Calculations on schafarzikite-type MnSb2O4 with r²SCAN+U yield a largest local moment of 4.21 μB, a magnetization of 0.00 T and a ferromagnetic stabilization energy relative to the lowest competing magnetic order of -26 meV per magnetic atom. In experiments on MnSb2O4 (P42/mbc), the ordered moment is 4.32 μB (for Mn, 5 K, neutron powder diffraction).
With r²SCAN+rVV10, we obtain for In31HfTe16S32 (P1) (remark: the magnetic order is undecided) a magnetic moment of 0.0 μB/atom.
Calculations on monoclinic CuGa2Te4 (#5) with GGA-PBEsol yield a calculated energy band gap of 0.0 eV.
With r²SCAN, we obtain for Na3MoH8 (I-42m) an electron mass m* in the basal (ab) plane of 10 m_0 and an electron effective mass along c of 6.6 m_0.
With r²SCAN, we obtain for monoclinic Y3RuGe3 (#12) a n(Ge 4p) per atom summed over filled states of 2.9 and an occupied Ge 4p band center relative to the Fermi level of -2.77 eV.
Calculations on CaAl2O4 (P21/c) with an estimate of Ce³⁺'s light (r²SCAN+U ΔSCF and a learned potential's force constants) yield an estimated Stokes shift of the Ce³⁺ emission of 0.40 eV and an est. emission FWHM per band (Ce³⁺ doublet, 300 K) of 251 meV.
Calculations on rhombohedral MgSc2SiO6 (#148) with r²SCAN yield an elastic stiffness coefficient c33 of 267.4 GPa, an elastic stiffness coefficient c44 of 85.06 GPa, a Poisson's ratio νH in the Hill approximation of 0.242, an isotropic aggregate VP of 8.479 km/s, a polycrystalline transverse sound velocity of 4.944 km/s and a Debye temperature (elastic) of 762.0 K.
Calculations on tetragonal Ta2Nb5Mo (#139) with r²SCAN yield a ΔHf of 0.0 eV per atom.
With r²SCAN, we obtain for monoclinic Cs3AlGe2O7 (#15) a maximum phonon wavenumber of 911 cm^-1, a highest LO phonon frequency at Γ of 911 cm^-1, an average phonon frequency ⟨ω⟩ of 332 cm^-1, a Debye temperature θD from the average phonon frequency of 637 K, a largest phonon band gap of 113 cm^-1 and a vibrational energy at 0 K of 61.8 meV per atom.
Calculations on rhombohedral Mo6Ru7 (#166) with GGA-PBEsol yield an electronic DOS in a window of about ±0.4 eV centered on the Fermi energy of 1.062 states/eV per atom.
With HSE, we obtain for monoclinic As2SeS2(1 1 0) surface (#14) (As termination above Se, from the bulk band edges) a surface EA of 4.0 eV.
Calculations on monoclinic MgRuO4F (#12) with GGA-PBEsol yield a lowest optical-branch frequency at the BZ center (negative for an imaginary mode) of -33.19 cm^-1.
With r²SCAN, we obtain for monoclinic BaIrAs2 (#12) a bulk modulus K of 81 GPa.
Calculations on fcc Cu (110) on a low-pressure Mg3BN3 (10-12) substrate with r²SCAN+rVV10 yield a minimum interfacial distance of 1.85 Å and an interface dipole of 0.214 eV.
Calculations on orthorhombic Sr3Sn5 (#63) with r²SCAN yield an average QTAIM atomic volume of Sr of 21.4 Å^3 and an average QTAIM atomic volume of Sn of 38.0 Å^3.
With r²SCAN+rVV10 with HSE06 band edges, we obtain for In on Sn's site in Al4SnSe7 (Pc) (in the growth that favours it most) a defect formation enthalpy with the Fermi energy at midgap of 0.37 eV.
Calculations on Sc2ZrZn5 (Amm2) with r²SCAN yield a width of the hyperbolic region of 0.00 eV and an average interband dielectric loss factor ε″ over the 800–2500 nm band of 36.
Calculations on trigonal BaRhTeO6 (#149) with r²SCAN yield a dNN(Te–O) of 1.95 Å, a dNN(Rh–O) of 2.00 Å and a dNN(Ba–O) of 2.69 Å.
Calculations on trigonal Ni2Pt (#164) with PET-OMat-S (machine-learned potential) yield a bulk modulus K of 215 GPa.
Calculations on In2Al2NP3 (Amm2) (-4.5% biaxial strain in the (001) plane) with vdW-DF2 yield a calculated energy band gap of 0.0 eV.
With r²SCAN, we obtain for tetragonal Ca2RhIr3Ga4 (#115) an unscreened plasma frequency of 3.81 eV, a root mean square (RMS) electron velocity on the Fermi surface of 5.67 ×10⁵ m/s, an interconnect figure of merit ρλ of 19.8 ×10⁻¹⁶ Ω m², an ωp,min of 2.62 eV, an ωp,max of 4.28 eV and a ρ × λ (best axis) of 15.8 ×10⁻¹⁶ Ω m².
With Stillinger-Weber (force field), we obtain for orthorhombic Hg4ZnSe2Te3 (#44) (+3% shear strain between [001] and [010]) an E_strained − E_unstrained of 1.826 meV per atom and a σ_shear of 0.646 GPa.
Calculations on antifluorite Ir2P (110) on a monoclinic MoTe2 (001) substrate with r²SCAN+rVV10 yield an ideal work of separation of 1.21 J/m^2, a minimum interfacial distance of 2.57 Å and a Φ(film) − Φ(substrate) of 0.37 eV.
With r²SCAN, we obtain for trigonal Mn2NiSb6 (#162) a magnetic moment of 0.0 μB/atom.